DFT results

wurtzite GaN in P63mc, +1.6% biaxial strain in the (11-20) plane; PBEsol; shear modulus (Hill average) 106.0 GPa; Young's modulus (Hill average) 263.8 GPa; energy relative to the unstrained cell 6.091 meV/atom; Poisson's ratio (Hill average) 0.244; longitudinal speed of sound in a polycrystal 7.235 km/s [lab value: GaN (P63mc): Poisson's ratio = 0.23 (biaxial strain, survey of literature data, x-ray lattice strain); unstrained GaN (P63mc): Young's modulus = 294 GPa, longitudinal speed of sound = 7.8 km/s (from the single-crystal elastic constants); unstrained GaN (hexagonal, P63mc): shear modulus = 121 GPa (Voigt average of measured single-crystal stiffnesses)]
MgGeN2 in No. 160, -1.5% biaxial strain parallel to (0001); PBEsol; shear modulus (Hill average) 70.89 GPa; Young's modulus (Hill average) 184.2 GPa; elastic constant C11 288.2 GPa; elastic constant C12 108.2 GPa; elastic constant C13 65.50 GPa; elastic constant C33 322.3 GPa
TaCo2Al in P4/mmm; SevenNet-0 (machine-learned potential); shear modulus (Hill average) 36.84 GPa; Young's modulus (Hill average) 103.7 GPa; elastic constant C11 222.5 GPa; elastic constant C12 157.1 GPa; elastic constant C13 170.9 GPa; elastic constant C33 240.7 GPa
antifluorite Rb2Se in Fm-3m, -1.2% biaxial strain in the (001) plane; PBEsol; shear modulus (Hill average) 7.06 GPa; Young's modulus (Hill average) 18.55 GPa; energy relative to the unstrained cell 1.145 meV/atom; mean in-plane stress, positive in tension -0.359 GPa; Poisson's ratio (Hill average) 0.313
PtRhCu6 in No. 187; MACE-MPA-0 (machine-learned potential); shear modulus (Hill average) 47.54 GPa; Young's modulus (Hill average) 129.2 GPa; elastic constant C11 222.7 GPa; elastic constant C12 139.9 GPa; elastic constant C13 96.28 GPa; elastic constant C33 262.9 GPa
Hg4TeS3 in P-43m; Stillinger-Weber (force field); shear modulus (Hill average) 20.74 GPa; Young's modulus (Hill average) 55.84 GPa; highest zone-centre vibration of the computed cell 338.8 cm⁻¹; energy of mixing from HgTe and HgS in the F-43m structure 19.85 meV/atom; Poisson's ratio (Hill average) 0.346; longitudinal speed of sound in a polycrystal 3.346 km/s
hexagonal InN; PBEsol; shear modulus (Hill average) 53.99 GPa; Young's modulus (Hill average) 142.9 GPa; elastic constant C11 214.3 GPa; elastic constant C12 106.3 GPa; elastic constant C13 88.15 GPa; elastic constant C33 222.1 GPa [lab value: C12 = 104 GPa (298 K); InN (P63mc): C11 = 225 GPa (film, grazing-incidence inelastic x-ray scattering), C13 = 108 GPa (film, grazing-incidence inelastic x-ray scattering), C33 = 265 GPa (film, grazing-incidence inelastic x-ray scattering)]
MgZn2O3 in No. 156, uniaxial [0001] strain of +1%; PBEsol; shear modulus (Hill average) 41.31 GPa; Young's modulus (Hill average) 112.4 GPa; elastic constant C11 210.8 GPa; elastic constant C12 106.2 GPa; elastic constant C13 87.54 GPa
Be2C in No. 225, uniaxial [111] strain of +1.6%; PBEsol; shear modulus (Hill average) 231.2 GPa; Young's modulus (Hill average) 499.5 GPa; energy relative to the unstrained cell 2.063 meV/atom; uniaxial stress, positive in tension 7.087 GPa; Poisson's ratio (Hill average) 0.080 [lab value: unstrained Be2C (Fm-3m): Young's modulus = 313.81 GPa (293 K), Poisson's ratio = 0.1 (ceramic, 298 K, hot pressed, 92% dense, 90-96% pure)]
Ga2AlP2Sb in No. 119; PET-OMAD-S (machine-learned potential); shear modulus (Hill average) 35.64 GPa; Young's modulus (Hill average) 90.95 GPa; elastic constant C11 121.3 GPa; elastic constant C12 30.92 GPa; elastic constant C13 51.38 GPa; elastic constant C33 99.29 GPa
B2 TiRe; PET-OMAD-S (machine-learned potential); shear modulus (Hill average) 72.30 GPa; Young's modulus (Hill average) 195.6 GPa; elastic constant C11 326.4 GPa; elastic constant C12 168.3 GPa; elastic constant C44 68.14 GPa; Poisson's ratio (Hill average) 0.352
NaSbF6 in No. 225, under an applied pressure of 2.5 GPa; PBEsol; shear modulus (Hill average) 12.33 GPa; Young's modulus (Hill average) 33.54 GPa; elastic constant C11 101.9 GPa; elastic constant C12 9.05 GPa; elastic constant C44 2.76 GPa